Calculated properties

PBEsol run on Y3InN (Pm-3m) finished: density ρ = 6.09 g cm⁻³, DOS(EF) = 0.38 per eV per atom
r2SCAN run on Li2ZrSiO5 (P4/nmm) finished: G = 70.1 GPa, Young's modulus = 178 GPa
HSE06 run on gallium orthophosphate (I4̄) finished: computed VBM–CBM gap = 6.81 eV [observed: GaPO4 (P3121): band gap 7.1 eV]
r2SCAN run on Rb₂Cd₂Si₂O₇ (P3̄1m) finished: volume = 13.5 A^3/atom
LDA run on ordered In₀.₅Al₀.₅Sb (P3m1), uniaxial [112̄0] strain of +2%, laterally clamped finished: softest optical mode frequency at q = 0 (negative if unstable) = 37.97 cm⁻¹
r2SCAN run on LiEuTi2O6 (R3) finished: volume = 12.1 A^3/atom
r2SCAN run on tetragonal niobyl phosphate finished: volume = 12.1 A^3/atom [observed: volume 11.97 Å³/atom (298 K, diffraction)]
HSE06@PBE run on alpha-gallium(III) nitride, biaxially strained by +1.6% in the (112̄0) plane, cell otherwise fixed finished: computed VBM–CBM gap = 2.86 eV [observed: unstrained GaN (wurtzite, P63mc): band gap 3.42 eV (300 K)]